RbRhH4 [P-1] by hybrid DFT (HSE06) → calculated smallest direct gap 2.49 eV, bandgap calculated with spin–orbit coupling (SOC) 2.41 eV
MgTiN2 [R-3m] by hybrid DFT (HSE06) → calculated smallest direct gap 2.56 eV
Sr4NiTaO8 [Cmmm] by hybrid DFT (HSE06) → calculated smallest direct gap 2.16 eV, bandgap calculated with spin–orbit coupling (SOC) 1.78 eV
SrCaSn [P4/nmm] by hybrid DFT (HSE06) → calculated smallest direct gap 0.98 eV, bandgap calculated with spin–orbit coupling (SOC) 0.49 eV, calculated direct band gap with SOC 0.86 eV
KCrP2S7 [C2] by hybrid DFT (HSE06) → calculated smallest direct gap 3.08 eV
Sb3O4F [P2/c] by hybrid DFT (HSE06) → calculated smallest direct gap 3.93 eV, bandgap calculated with spin–orbit coupling (SOC) 3.69 eV, calculated direct band gap with SOC 3.90 eV
B2 cesium bromide, on the r2SCAN+rVV10 structure by G₀W₀@r2SCAN → calculated smallest direct gap 7.42 eV; vs experiment: band gap 7.3 eV
ordered CsK0.5Li0.5Te [Ibam] by hybrid DFT (HSE06) → calculated smallest direct gap 3.05 eV, bandgap calculated with spin–orbit coupling (SOC) 2.72 eV, calculated direct band gap with SOC 2.81 eV
BaSiP2 [I-42d] by hybrid DFT (HSE06) → calculated smallest direct gap 1.51 eV
CaEuAuAs [F-43m] by hybrid DFT (HSE06) → calculated smallest direct gap 0.57 eV
Sr2ZnZrS5 [Cmc2_1] by hybrid DFT (HSE06) → calculated smallest direct gap 1.79 eV, bandgap calculated with spin–orbit coupling (SOC) 1.72 eV
SrPd2S4 [P2_1/m] by hybrid DFT (HSE06) → calculated smallest direct gap 1.95 eV, bandgap calculated with spin–orbit coupling (SOC) 1.72 eV